Q: What does HSEsol give for CaCu₂InS₄ in I4̄2m?
A: The volume is 19 Å³/atom.

Q: What does DFT (PBEsol) give for BaAu₃Ga₂ in P6/mmm?
A: The volume is 21 Å³/atom.

Q: What does r²SCAN+rVV10 give for Ba2BeSb2 in Ibam?
A: The volume is 34 Å³/atom.

Task: estimate the r²SCAN+rVV10 result for Rb₂YPuSe₄ in P2/m.
Answer: volume 31 Å³/atom

Task: estimate the r²SCAN+rVV10 result for Ni₂SiO₄ in Fd3̄m (biaxially strained by +1.6% in the (110) plane).
Answer: volume 9 Å³/atom
In experiments on unstrained Ni2SiO4 (Fd-3m), the volume is 9.30 Å³/atom (296 K, diffraction).

Q: What does r²SCAN+SOC give for TiMo₅ in P1̄?
A: The volume is 16 Å³/atom.

Task: estimate the r²SCAN+SOC result for MoIr in P6̄m2.
Answer: volume 15 Å³/atom
As measured, MoIr (Pmma) has a volume of 14.64 Å³/atom (diffraction).

Q: What does DFT (r2SCAN) give for MgPdPtAg in Pmmm?
A: The volume is 16 Å³/atom.

Q: What does vdW-DF3-opt2 give for ZrTaSeTe3 in P3m1 (+1% biaxial strain in the (0001) plane)?
A: The volume is 27 Å³/atom.

Q: What does vdW-DF3-opt1 give for CsKOsO₄ in I4̄?
A: The volume is 24 Å³/atom.

Task: estimate the DFT (LDA) result for HfSnO4 in Pmmm.
Answer: volume 12 Å³/atom

Q: What does DFT (r2SCAN) give for ZrTi₂In₅ in I4/mmm?
A: The volume is 21 Å³/atom.